Simulation summary

| Crystal | Space group | System | Method | Remark | Calculated energy gap [eV] | measured |
|---|---|---|---|---|---|---|
| Sn3GeSe8 | P-3m1 | - | G0W0 with spin-orbit coupling | - | 1.0 | - |
| 2H-tungsten diselenide | - | +3% [11-20] uniaxial strain | HSE06+D3(BJ) | - | 1.5 | unstrained WSe2 (2H, P63/mmc): band gap 1.3 eV (time-resolved ARPES) |
| GaAl2P2As | P3m1 | +2.25% equibiaxial strain in (0001) | DFT-HSE06 | - | 2.1 | - |
| Na2In2SeS3 | C2 | - | DFT-HSE06 | - | 2.8 | NaInS1.5Se0.5 (alloy, R-3m): band gap 2.89 eV (optical reflectance) |
| Ba7GaTa16O48 | Cm | - | B3LYP | - | 2.0 | - |
| germanium disulfide | C2/c | - | DD-r2SCANH with spin-orbit coupling | - | 3.0 | GeS2 (phase not stated): band gap 3.4 eV |
| Zr2BiSb | R3m | -2.25% [0001] uniaxial strain | DFT-HSE06 | - | 0.0 | - |
| Cs2CN2 | C2/m | - | DFT-r2SCAN | - | 3.0 | - |
| Ag2Te | Cmcm | - | DFT-HSE06 | doubtful: it relaxed to a cell whose proportions differ from the given one's by over 8% | 1.2 | Ag2Te (P21/c): band gap 0.06 eV (bulk) |
| In8Se3 | R-3m | - | DFT-HSE06 | - | 0.0 | - |
| AgBi3Te5 | C2/m | - | r2SCAN+rVV10 | - | 0.4 | - |
| ilmenite-type sodium niobate | R-3 | - | PBEsol+DMFT | - | 5.2 | NaNbO3 (Pbcm): band gap 3.48 eV |
| Sm3BiO6 | Ia-3 | - | HSEsol | 4f levels left out | 3.4 | - |
| Mn2NbGa | P4/mmm | - | DFT-r2SCAN | - | 0.0 | - |
| TaNb2Mo2W6 | Cm | -2% biaxial strain in the (100) plane | DFT-HSE06 | - | 0.0 | - |
| ordered Ba0.25Ca0.75S | P4/mmm | pressure: 2 GPa | DSH | - | 3.9 | - |
| L12 LaPd3 | Pm-3m | - | SCAN | - | 0.0 | band gap 0 eV (a metal, no gap) |
| BiMoAsO6 | C2 | - | DFT-HSE06 | - | 3.3 | - |
| Sb2S3 | P-1 | - | M06-SX | - | 2.7 | Sb2S3 (Pnma): band gap 1.62 eV |
| MoSe4Br | P-1 | - | DFT-HSE06 | - | 1.8 | - |
| Sn3PtS8 | P-3m1 | - | N12-SX | - | 1.7 | - |
| RbSc(SeO3)2 | P63mc | - | DFT-HSE06 | - | 6.0 | optical gap 4.9 eV (298 K, UV-vis diffuse reflectance) |
| orthorhombic barium disilicide | - | -3% [010] uniaxial strain | CAM-B3LYP | - | 4.2 | unstrained BaSi2 (orthorhombic, BaSi2 type, Pnma): band gap 1.3 eV (300 K, indirect; one of two listed values) |
| CsCeMnSe3 | Cmcm | - | DFT-HSE06 | - | 3.0 | - |